[experimental] Mg (hcp, P63/mmc, 2 atoms per cell): unit-cell volume = 46.2 Å³, or 23.10 Å³ per atom
[experimental] Yb2Ge2O7 (Fd-3m, 88 atoms per cell, diffraction): unit-cell volume = 949 Å³, or 10.78 Å³ per atom
[experimental] Na6CdS4 (hexagonal, P63mc, 22 atoms per cell): unit-cell volume = 502.7 Å³, or 22.85 Å³ per atom
[experimental] RbH2PO4 (tetragonal (paraelectric, phase III), I-42d, 32 atoms per cell, 298 K): unit-cell volume = 425 Å³, or 13.28 Å³ per atom
[experimental] LuGeAu (P63mc, Z = 2, diffraction): unit-cell volume = 118.1 Å³, or 19.68 Å³ per atom
[experimental] SnAs (rock salt (NaCl type), Fm-3m, Z = 4, powder XRD): unit-cell volume = 187.2 Å³, or 23.41 Å³ per atom
[experimental] CoO (rock salt, Fm-3m, Z = 4): unit-cell volume = 78.4 Å³, or 9.80 Å³ per atom
[experimental] Rb2V2CuP2O12 (P21/c, 38 atoms per cell, 100 K, diffraction): unit-cell volume = 535.1 Å³, or 14.08 Å³ per atom
[experimental] CaAs2H4O8 (P-1, 30 atoms per cell, diffraction): unit-cell volume = 329.6 Å³, or 10.99 Å³ per atom
[experimental] C11H10O2 (P-1, 46 atoms per cell, 150 K, diffraction): unit-cell volume = 448.2 Å³, or 9.74 Å³ per atom
[experimental] Nb(FeGe)6 (P6/mmm, Z = 1, powder X-ray diffraction): unit-cell volume = 176.5 Å³, or 13.57 Å³ per atom
[experimental] LiMn2O4 (Fd-3m, Z = 8, diffraction): unit-cell volume = 559.9 Å³, or 10.00 Å³ per atom